First-principles data

- Fe$_9$O$_{10}$ (P$\bar{1}$, triclinic): r2SCAN+U and HSE06 static dielectric constant 17.4
- Y4PdPt2 (R-3m): DFT (r2SCAN) formation energy -1.03 eV/atom
- Mn$_2$ZnGa (P4/mmm, tetragonal): DFT (r2SCAN) largest spin moment within a sphere 3.65 μB
- MgCrV(PO$_4$)$_2$F$_2$ (P$\bar{1}$, triclinic), XPS P 2p3/2 signal: r2SCAN+U binding energy from the valence band top 134.15 eV
- Ba$_5$Co$_5$O$_{13}$Cl (C2/m, monoclinic): r2SCAN+U field gradient Vzz (Cl) -0.51 ×10²¹ V/m², field gradient's asymmetry (Cl) 0.50, quadrupole coupling size (Cl) 1.00 MHz, highest NQR line (Cl) 0.523 MHz
- GdMo2SbO9 (C2/c): hybrid DFT (HSE06) theoretical least direct gap 4.26 eV, theoretical band gap with spin-orbit coupling 4.22 eV
- Ba$_5$Sr$_2$, (11$\bar{2}$0) slab, about 10 Å thick ({110} on the underlying cubic axes), with La for the outermost Ba: vdW-DF3-opt2 work function 3.02 eV
- Ca$_2$GeS$_4$ (P2$_1$/m, monoclinic), +2.4% uniaxial strain along [001]: PET-MAD-S 1.6 (machine-learned potential) energy relative to the unstrained cell 2.922 meV/atom, uniaxial stress, positive in tension 1.632 GPa
- Fe5Si3O12 (Cc): r2SCAN+U volume 10.1 Å³/atom; vs measured: Fe5Si3O12 (Ia-3d): volume = 10.06 Å³/atom (diffraction)
- Pd$_3$P/3C-SiC (100) Schottky contact: DFT (r2SCAN) interface energy 1.20 J/m²
- GaGeO$_3$ (P$\bar{3}$1m, trigonal), holes: HSE06 + spin-orbit coupling highest power factor over relaxation time (300 K) 19 ×10¹⁰ W/(m K² s), highest power factor over relaxation time (600 K) 50 ×10¹⁰ W/(m K² s), highest power factor over relaxation time (900 K) 72 ×10¹⁰ W/(m K² s)
- Y3Ni2Ga9 (Immm): DFT (r2SCAN) elastic constant (C44) 71.9 GPa, elastic constant (C55) 85.8 GPa, elastic constant (C66) 50.6 GPa